Simulation summary

Task: estimate the HSE12s result for MgTiAu4 (110) (P4/mmm, tetragonal) (7.2 Å thick film).
Answer: calculated band gap 0.00 eV

Q: What does PBEsol+DMFT give for TiS2 (Cm)?
A: The calculated band gap is 0.00 eV.
In the lab, TiS2 (P-3m1) shows a band gap of 0.2 eV (approximate, degenerate semiconductor).

Q: What does HSE06 give for Ca2Pd2Cd (Immm, orthorhombic)?
A: The calculated band gap is 0.00 eV.

Task: estimate the HSE06 result for akimotoite (magnesium metasilicate) (R-3, rhombohedral) ([11-20]–[0001] shear strain: +4.5%).
Answer: calculated band gap 8.12 eV
Experimentally, unstrained MgSiO3 (enstatite, Pbca) has a band gap of 8.8 eV (300 K, normal-incidence specular reflectance).

Task: estimate the HSE06 result for NdAl3Br12 (P3121) (remark: 4f levels left out).
Answer: calculated band gap 4.64 eV

Task: estimate the HSE06 result for HfTi5Ga2O2 (Amm2, orthorhombic).
Answer: calculated band gap 0.00 eV

Task: estimate the B1WC result for C32H22CuN8O4S4 (P1, triclinic) (pressurized to 2 GPa).
Answer: calculated band gap 1.39 eV

Task: estimate the r2SCAN result for Ru3Be17 (Im-3).
Answer: calculated band gap 0.00 eV

Task: estimate the r2SCAN result for Pd5PbSi (P4/mmm, tetragonal).
Answer: calculated band gap 0.00 eV

Q: What does r2SCAN+rVV10 give for RbInAl2Br8 (R-3, rhombohedral)?
A: The calculated band gap is 3.89 eV.

Q: What does HSE06+D3(BJ) give for an ultrathin sheet of RhTeCl (C2/m, monoclinic) (2 layers thick)?
A: The calculated band gap is 1.90 eV.
In experiments on bulk RhTeCl (C2/m), the band gap is 0.7 eV (295 K, transmission EELS excitation onset).

Q: What does HSE06 give for wurtzite indium antimonide (P63mc, hexagonal) (-4.5% (0001) biaxial strain)?
A: The calculated band gap is 0.34 eV.
Measurements on unstrained InSb (zincblende, F-43m) find a band gap of 0.17 eV (300 K).

Q: What does BEEF-vdW give for rutile VO2 (P42/mnm) (spins up-down-up-down)?
A: The calculated band gap is 0.00 eV.
In the lab, VO2 (monoclinic) shows a band gap of 0.7 eV (semiconducting phase below 67 C).

Task: estimate the HSE06 result for La2Pt4InSb3 (P-4m2, tetragonal).
Answer: calculated band gap 0.00 eV

Task: estimate the TASK result for CuPS3 (P42/mnm, tetragonal) (uniaxially strained by +3.6% along [001], zero transverse strain).
Answer: calculated band gap 1.62 eV
Experimentally, unstrained CuPS3 (P42/mnm) has a band gap of 2.2 eV (298 K, UV-vis diffuse reflectance).

Q: What does HSE06 give for BaLaAuS3 (Pnma, orthorhombic)?
A: The calculated band gap is 2.67 eV.

Q: What does r2SCAN give for NbGaSi (Fdd2, orthorhombic)?
A: The calculated band gap is 0.00 eV.

Q: What does HSE06 give for AuGaS2 (I-42d, tetragonal)?
A: The calculated band gap is 1.01 eV.

Q: What does r2SCAN give for argyrodite Cu8SiS6?
A: The calculated band gap is 1.14 eV.
When Cu8SiS6 (phase matching PDF 00-039-1198, Pmn21) is measured, the band gap is 1.84 eV (film, photoluminescence).

Q: What does HSE06 give for PdPt2Sb2 (R-3m, rhombohedral)?
A: The calculated band gap is 0.00 eV.

Q: What does HSE06 give for ZrTiS4 (C2/m)?
A: The calculated band gap is 1.11 eV.

Task: estimate the HSE06 result for Cs6Te2S (I4/mmm).
Answer: calculated band gap 2.67 eV

Task: estimate the r2SCAN result for Ni4AuSe8 (F-43m, cubic).
Answer: calculated band gap 0.00 eV

Task: estimate the HSE06 result for K2NaPbF6 (P21/c).
Answer: calculated band gap 1.31 eV